Task: estimate the HSE06 result for Li₇O₂N (R3m, no. 160).
Answer: formation energy -1.16 eV/atom

Q: What does r2SCAN give for B1 vanadium monocarbide(001) surface (t_film = 10.3 Å)?
A: The density of states within about 0.2 eV of the Fermi level is 0.559 states/eV per atom.

Q: What does PBE give for Al₂InGaP₂As₂ (R3m, no. 160) (m/n superlattice, m = 1, n = 1)?
A: The mean electron effective mass is 0.10 m_e.

Q: What does r2SCAN give for La₂Fe₂S₅ (Cmc2₁, no. 36)?
A: The volume is 20.7 Å³/atom.
Experimentally, it has a volume of 20.85 Å³/atom (diffraction).

Task: estimate the PBE result for Ti₃MnN (Pm-3m, no. 221).
Answer: formation energy -0.74 eV/atom

Q: What does r2SCAN+rVV10 give for Au₃Tl₃P₂ (R-3m, no. 166)?
A: The density is 10.67 g/cm³, the cohesive energy is 3.22 eV/atom and the states at Fermi level is 0.08 per eV per atom.

Q: What does PBE give for CrAsTe (Pmn2₁, no. 31)?
A: The largest atomic moment is 2.75 μB, the magnetisation is 0.52 T, the size of the spin polarisation at Fermi level is 38 % and the lead of parallel spins over the best other order is 9.9 meV per magnetic atom.

Task: estimate the r2SCAN+U+rVV10 result for AgMnRuBr6 (P312).
Answer: largest atomic moment 4.52 μB, magnetisation 0.00 T and lead of parallel spins over the best other order -3 meV per magnetic atom